Calculated properties

Bi substituting for P in chalcopyrite ZnSnP2 [I-42d] (6.25% Bi) was studied in WC, where its theoretical maximum gap around the Fermi energy equals 0.473 eV and its theoretical energy of the lowest unoccupied state relative to the highest occupied state equals 0.473 eV. As measured, ZnSnP2 (chalcopyrite, I-42d) has a band gap of 1.45 eV (300 K, direct, undoped).
MgMnTeO6 [P312] was studied in DFT-PBEsol (remark: not the ground state), where its theoretical maximum gap around the Fermi energy equals 1.096 eV and its theoretical energy of the lowest unoccupied state relative to the highest occupied state equals 1.096 eV.
Within r2SCAN+rVV10, substitutional nitrogen on the oxygen site (N_O) (next to 1 Fe) in K2NaFeO3 (potassium sodium iron oxide) [Cmme] (substituted fraction x = 1/12) (remark: doubtful) is found to have a theoretical maximum gap around the Fermi energy of 0.868 eV.
Substitutional indium on the mercury site (In_Hg) in wurtz-stannite Cu2HgSiS4 (substituted fraction x = 1/4) was studied in LMBJ, where its theoretical maximum gap around the Fermi energy equals 0.599 eV and its theoretical energy of the lowest unoccupied state relative to the highest occupied state equals 0.000 eV.
Within DD-r2SCANH, La substituting for Ba (14-fold site) in Ba5P4 [Cmce] (1 in 20) (remark: doubtful) is found to have a theoretical maximum gap around the Fermi energy of 0.748 eV.
InGa7Sb8 [Fmm2] was studied in hybrid DFT (HSE06), where its theoretical maximum gap around the Fermi energy equals 0.618 eV and its theoretical energy of the lowest unoccupied state relative to the highest occupied state equals 0.618 eV.
Within B3LYP, ordered In0.5Ga0.25Al0.25As [I-42m] is found to have a theoretical maximum gap around the Fermi energy of 1.440 eV and a theoretical energy of the lowest unoccupied state relative to the highest occupied state of 1.440 eV.
Within HSE03, substitutional boron on the aluminum site (B_Al) in ordered In0.25Ga0.5Al0.25Sb [I-4] (substituted fraction x = 1/4) is found to have a theoretical maximum gap around the Fermi energy of 0.590 eV and a theoretical energy of the lowest unoccupied state relative to the highest occupied state of 0.590 eV.
Within r2SCAN+rVV10, Sn7Si5 (tin silicide) [Pm] is found to have a theoretical maximum gap around the Fermi energy of 0.243 eV and a theoretical energy of the lowest unoccupied state relative to the highest occupied state of 0.243 eV.
Mn substituting for Ge in GeSe2 [I-42d] (1 in 16) was studied in BEEF-vdW (remark: doubtful), where its theoretical maximum gap around the Fermi energy equals 0.423 eV. As measured, undoped GeSe2 (amorphous) has an optical gap of 2.2 eV (optical absorption).
Within r2SCAN0, Ag2CO3 [P21/m] is found to have a theoretical maximum gap around the Fermi energy of 3.046 eV and a theoretical energy of the lowest unoccupied state relative to the highest occupied state of 3.046 eV. Experimentally, it has a band gap of 2.5 eV (monoclinic).
Within DFT-PBEsol, ordered Cd0.125Zn0.875S0.75Se0.25 [P1] is found to have a theoretical maximum gap around the Fermi energy of 1.550 eV and a theoretical energy of the lowest unoccupied state relative to the highest occupied state of 1.550 eV.
Within GLLB-SC, substitutional mercury on the cadmium site (Hg_Cd) in K4CdCl6 (potassium cadmium chloride) [R-3c] (substituted fraction x = 1/4) is found to have a theoretical maximum gap around the Fermi energy of 5.419 eV and a theoretical energy of the lowest unoccupied state relative to the highest occupied state of 5.419 eV.
Within DFT (r2SCAN), a neutral oxygen vacancy (Vac_O) in K2H2VOF5 [C2/c] (simulation box of 44 atoms) (remark: doubtful) is found to have a theoretical maximum gap around the Fermi energy of 3.176 eV.
Substitutional manganese on the iron site (Mn_Fe) in Fr3FeF6 (francium iron fluoride) [Fm-3m] (substituted fraction x = 1/4) was studied in HSE12 (remark: doubtful), where its theoretical maximum gap around the Fermi energy equals 3.350 eV and its theoretical energy of the lowest unoccupied state relative to the highest occupied state equals 3.350 eV.
Substitutional hafnium on the titanium site (Hf_Ti) in MnTiVSe4 (manganese titanium vanadium selenide) [P1] (substituted fraction x = 1/4) was studied in hybrid DFT (HSE06), where its theoretical maximum gap around the Fermi energy equals 0.996 eV, its theoretical energy of the lowest unoccupied state relative to the highest occupied state equals 0.996 eV, its M_tot per cell equals 0.000 Bohr magnetons and its maximum atom-resolved spin moment equals 4.522 Bohr magnetons.
A neutral Mn-on-V antisite in V2MnBr6 [C2/m] (27-atom cell) was studied in HSEsol (remark: not the ground state), where its theoretical maximum gap around the Fermi energy equals 3.272 eV, its theoretical energy of the lowest unoccupied state relative to the highest occupied state equals 3.272 eV, its M_tot per cell equals 35 Bohr magnetons and its maximum atom-resolved spin moment equals 4.659 Bohr magnetons.
Within DFT-PBEsol, substitutional thallium on the rubidium site (Tl_Rb) in RbCu2I3 (rubidium copper iodide) [Pnma] (substituted fraction x = 1/8) is found to have a theoretical maximum gap around the Fermi energy of 2.221 eV and a theoretical energy of the lowest unoccupied state relative to the highest occupied state of 2.221 eV.
Substitutional rhodium on the silver site (Rh_Ag) in delafossite AgAlO2 [R-3m] (substituted fraction x = 1/7) was studied in hybrid DFT (HSE06) (remark: doubtful), where its theoretical maximum gap around the Fermi energy equals 1.161 eV. Experiment gives undoped AgAlO2 (3-layer polytype, R-3m) a band gap of 3.2 eV (powder, diffuse reflectance).
ordered Hg0.6Zn0.4Se0.2Te0.8 [Imm2] was studied in hybrid DFT (HSE06), where its theoretical maximum gap around the Fermi energy equals 0.542 eV and its theoretical energy of the lowest unoccupied state relative to the highest occupied state equals 0.542 eV.
Hg substituting for Tl (site 2 of 2) in Tl2O [R-3m] (1 in 16) was studied in vdW-DF2, where its theoretical maximum gap around the Fermi energy equals 0.701 eV and its theoretical energy of the lowest unoccupied state relative to the highest occupied state equals 0.000 eV.
In2Al5As6Sb [Cm] was studied in hybrid DFT (HSE06), where its theoretical maximum gap around the Fermi energy equals 0.364 eV and its theoretical energy of the lowest unoccupied state relative to the highest occupied state equals 0.364 eV.
I substituting for S (site 1 of 3) in Ga4TeS3 [Cm] (1 in 12) was studied in r2SCAN+D3(BJ), where its theoretical maximum gap around the Fermi energy equals 1.385 eV and its theoretical energy of the lowest unoccupied state relative to the highest occupied state equals 0.000 eV.
Rb2ScAgF6 (rubidium scandium silver fluoride) [Fm-3m] was studied in r2SCAN0, where its theoretical maximum gap around the Fermi energy equals 6.196 eV and its theoretical energy of the lowest unoccupied state relative to the highest occupied state equals 6.196 eV.
Substitutional sodium on the strontium site (Na_Sr) in SrCaHgP2 (strontium calcium mercury phosphide) [Cmc21] (substituted fraction x = 1/6) was studied in hybrid DFT (HSE06), where its theoretical maximum gap around the Fermi energy equals 1.139 eV and its theoretical energy of the lowest unoccupied state relative to the highest occupied state equals 0.000 eV.
Substitutional phosphorus on the nitrogen site (P_N) in BaLaNO [Pmc21] (25% P doping) was studied in GW (G₀W₀@HSE06), where its theoretical maximum gap around the Fermi energy equals 2.100 eV and its theoretical energy of the lowest unoccupied state relative to the highest occupied state equals 2.100 eV.
Within hybrid DFT (HSE06), substitutional ruthenium on the tungsten site (Ru_W) (4-fold site) in La2W3O12 (lanthanum tungsten oxide) [C2/c] (substituted fraction x = 1/6) is found to have a theoretical maximum gap around the Fermi energy of 2.538 eV, a theoretical energy of the lowest unoccupied state relative to the highest occupied state of 2.538 eV and a M_tot per cell of 2 Bohr magnetons.
Substitutional nitrogen on the oxygen site (N_O) in La2OS2 [Ibam] (substituted fraction x = 1/6) was studied in hybrid DFT (HSE06) (remark: doubtful), where its theoretical maximum gap around the Fermi energy equals 1.081 eV.
Within r2SCAN0, substitutional antimony on the sulfur site (Sb_S) in AlPSSe3 [P1] (substituted fraction x = 1/8) is found to have a theoretical maximum gap around the Fermi energy of 2.480 eV, a theoretical energy of the lowest unoccupied state relative to the highest occupied state of 2.480 eV, a M_tot per cell of 1 Bohr magnetons and a maximum atom-resolved spin moment of 0.326 Bohr magnetons.
KNaLaTaO5 [P4/nmm] was studied in hybrid DFT (HSE06), where its theoretical maximum gap around the Fermi energy equals 5.173 eV and its theoretical energy of the lowest unoccupied state relative to the highest occupied state equals 5.173 eV.
Within r2SCAN0, Bi substituting for Mo in wolframite-type NiMoO4 [P2/c] (1 in 8) (remark: not the ground state) is found to have a theoretical maximum gap around the Fermi energy of 2.425 eV, a theoretical energy of the lowest unoccupied state relative to the highest occupied state of 0.000 eV, a M_tot per cell of 15 Bohr magnetons and a maximum atom-resolved spin moment of 1.768 Bohr magnetons. In experiments on undoped NiMoO4 (P2/c), the band gap is 1.7 eV (polycrystal, 295 K, optical reflectance edge).
Within hybrid DFT (HSE06), substitutional bromine on the selenium site (Br_Se) (4-fold site) in BaScCuSe3 (barium scandium copper selenide) [Cmcm] (substituted fraction x = 1/18) is found to have a theoretical maximum gap around the Fermi energy of 1.555 eV and a theoretical energy of the lowest unoccupied state relative to the highest occupied state of 0.000 eV.